Calculated properties

Within r²SCAN+rVV10 with HSE06 band edges, the P-6m2 molybdenum phosphide (10-10)/R-3 barium hexafluorostannate (10-10) interface (remark: this method failed a lab check: a barrier's change between two metals on one substrate) is found to have an electron barrier of 2.04 eV and a hole barrier of 5.71 eV. Ba2MgPd4As3 (space group P-4m2, no. 115) was studied in r2SCAN, where its calculated band gap equals 0.0 eV. Within HSE06, Al on Si's site in Ba2ZnSi2O7 (space group C2/c) (remark: further charges may be stable) is found to have a transition level above valence band (+1/0) of 0.52 eV, a transition level below conduction band (+1/0) of 5.39 eV, a transition level above valence band (0/-1) of 0.97 eV and a transition level below conduction band (0/-1) of 4.95 eV. Within r2SCAN, PaAsSe (space group I4/mmm, no. 139) is found to have a volume of 23 Å³ per atom. Ag6InGa8 (space group R-3, no. 148) was studied in r2SCAN, where its plasma frequency equals 5.34 eV, its rms Fermi velocity equals 8.14 ×10⁵ m/s, its resistivity times mean free path equals 15.1 ×10⁻¹⁶ Ω m², its lowest plasma frequency equals 4.01 eV, its highest plasma frequency equals 5.89 eV and its resistivity times mean free path along best axis equals 12.7 ×10⁻¹⁶ Ω m². Within r²SCAN with HSE06 band edges, Li in an interstitial position in baddeleyite-type TiO2 (remark: further charges may be stable) is found to have a unpaired electrons (charge +1) of 0.00 and a unpaired electrons (charge 0) of 1. La2YZnS5 (space group Cmc21, no. 36) was studied in r2SCAN, where its plasma frequency equals 2.49 eV, its rms Fermi velocity equals 5.58 ×10⁵ m/s, its resistivity times mean free path equals 45.9 ×10⁻¹⁶ Ω m², its lowest plasma frequency equals 1.04 eV, its highest plasma frequency equals 3.27 eV and its resistivity times mean free path along best axis equals 27.4 ×10⁻¹⁶ Ω m². BaIn3Ga (space group Cmcm, no. 63) was studied in r2SCAN, where its interband ε2 (0.5 eV) equals 52, its interband ε2 (0.75 eV) equals 27, its interband ε2 (1 eV) equals 25, its interband ε2 (1.25 eV) equals 28, its interband ε2 (1.5 eV) equals 29 and its interband ε2 (2 eV) equals 25. Within HSE06, (NO2)OsF6 (space group Cmmm, no. 65) is found to have a calculated band gap of 3.6 eV. Within r2SCAN, Ti5CN4 (space group R-3m, no. 166) is found to have a colour CIELAB (L*) of 64, a colour CIELAB (a*) of 23, a colour CIELAB (b*) of 12 and a colour CIELAB (C*) of 26. Mn2PdGe (space group P4/mmm, no. 123) was studied in r²SCAN+rVV10, where its density of states within about 0.2 eV of the Fermi level equals 0.494 states/eV per atom, its mean Fermi velocity equals 5.593 10⁵ m/s, its spin polarisation near the Fermi level equals -9.01 % and its largest spin moment on one atom equals 4.038 μB. Ba3Bi2CdO9 (space group P-3m1, no. 164) was studied in r2SCAN, where its interband ε2 (3 eV) equals 1.6 and its interband ε2 (5 eV) equals 2.4. CsRbTcI6 (space group P312, no. 149) was studied in r²SCAN+rVV10, where its hole mass (along c) equals 13 m_e. Within DD-RSH-CAM with spin-orbit coupling, Bi2SiO5 (space group Cmc21) is found to have a calculated band gap of 4.7 eV. When Rb2CO3 (Pnma) is measured, the volume is 19.13 Å³/atom (diffraction). β-Rb2CO3 was studied in r2SCAN, where its volume equals 19 Å³ per atom. Within r2SCAN, Rb3YbF6 (space group P21/c) is found to have a site moments (Yb) of 0.96 μB.